## wurtzite MgS
r2SCAN+rVV10, harmonic, at constant volume results
r²SCAN-calculated harmonic lattice heat capacity Cv at 298 K: 43.6 J/(mol K)
experiment: MgS (Fm-3m): heat capacity 45.6 J/(mol K) (298.15 K, evaluated compilation)

## double perovskite Sr2AlNbO6
r2SCAN, harmonic, at constant volume results
r²SCAN-calculated harmonic lattice heat capacity Cv at 298 K: 192 J/(mol K)

## Cs2ZrF6 (P-3m1, No. 164)
r2SCAN, harmonic, at constant volume results
r²SCAN-calculated harmonic lattice heat capacity Cv at 298 K: 199.8 J/(mol K)

## Li4BaTe3 (P4/mmm, No. 123), element: Ba
r2SCAN, harmonic, at constant volume results
r²SCAN-calculated harmonic lattice heat capacity Cv at 298 K: 182.4 J/(mol K)

## EuBN (Cmcm)
r2SCAN, harmonic, at constant volume results
r²SCAN-calculated harmonic lattice heat capacity Cv at 298 K: 56.4 J/(mol K)

## BaLa2O4 (P63/mmc, No. 194)
r2SCAN, harmonic, at constant volume results
r²SCAN-calculated harmonic lattice heat capacity Cv at 298 K: 154.0 J/(mol K)

## Lu2MnPt2 (Immm, No. 71)
r2SCAN, harmonic, at constant volume results
r²SCAN-calculated harmonic lattice heat capacity Cv at 298 K: 121.0 J/(mol K)

## Li3PS4 (I-42m)
r2SCAN, harmonic, at constant volume results
r²SCAN-calculated harmonic lattice heat capacity Cv at 298 K: 165.6 J/(mol K)

## Zr2ReTc3 (R-3m, No. 166)
r2SCAN, harmonic, at constant volume results
r²SCAN-calculated harmonic lattice heat capacity Cv at 298 K: 142.8 J/(mol K)

## LiOH (I41/acd, No. 142)
r2SCAN, harmonic, at constant volume results
r²SCAN-calculated harmonic lattice heat capacity Cv at 298 K: 45.0 J/(mol K)
experiment: LiOH (P4/nmm): heat capacity 49.6 J/(mol K) (298 K)

## ZnCo2S4 (Fd-3m)
r2SCAN, harmonic, at constant volume results
r²SCAN-calculated harmonic lattice heat capacity Cv at 298 K: 149.1 J/(mol K)

## BiPaO4 (I41/amd)
r2SCAN, harmonic, at constant volume results
r²SCAN-calculated harmonic lattice heat capacity Cv at 298 K: 125.4 J/(mol K)

## SrIrSi (P213, No. 198)
r2SCAN, harmonic, at constant volume results
r²SCAN-calculated harmonic lattice heat capacity Cv at 298 K: 69.6 J/(mol K)

## Cs2K2CdP2 (R-3m), element: K
r2SCAN+rVV10, harmonic, at constant volume results
r²SCAN-calculated harmonic lattice heat capacity Cv at 298 K: 168.7 J/(mol K)

## Zr2Si (I4/mcm, No. 140)
r2SCAN, harmonic, at constant volume results
r²SCAN-calculated harmonic lattice heat capacity Cv at 298 K: 68.1 J/(mol K)

## NaSmO2 (Cccm, No. 66)
r2SCAN, harmonic, at constant volume results
r²SCAN-calculated harmonic lattice heat capacity Cv at 298 K: 85.6 J/(mol K)

## LiZnP (F-43m)
r2SCAN, harmonic, at constant volume results
r²SCAN-calculated harmonic lattice heat capacity Cv at 298 K: 64.8 J/(mol K)

## Lu2IrH2 (I4/mmm, No. 139)
r2SCAN, harmonic, at constant volume results
r²SCAN-calculated harmonic lattice heat capacity Cv at 298 K: 80.0 J/(mol K)

## Li2ZnGeO4 (Pc), element: Ge
r2SCAN+rVV10, harmonic, at constant volume results
r²SCAN-calculated harmonic lattice heat capacity Cv at 298 K: 143.2 J/(mol K)

## W2Te3O15 (R-3c), element: Te
r2SCAN, harmonic, at constant volume results
r²SCAN-calculated harmonic lattice heat capacity Cv at 298 K: 358 J/(mol K)

## half-Heusler LiCdP (F-43m, No. 216)
r2SCAN, harmonic, at constant volume results
r²SCAN-calculated harmonic lattice heat capacity Cv at 298 K: 67.8 J/(mol K)

## GdMnOsH6 (F-43m, No. 216), element: H
r2SCAN, harmonic, at constant volume results
r²SCAN-calculated harmonic lattice heat capacity Cv at 298 K: 122.4 J/(mol K)

## Tl2HgO2 (C2/m, No. 12)
r2SCAN+rVV10, harmonic, at constant volume results
r²SCAN-calculated harmonic lattice heat capacity Cv at 298 K: 112.0 J/(mol K)

## YPdAs (P-62m, No. 189)
r2SCAN, harmonic, at constant volume results
r²SCAN-calculated harmonic lattice heat capacity Cv at 298 K: 72.0 J/(mol K)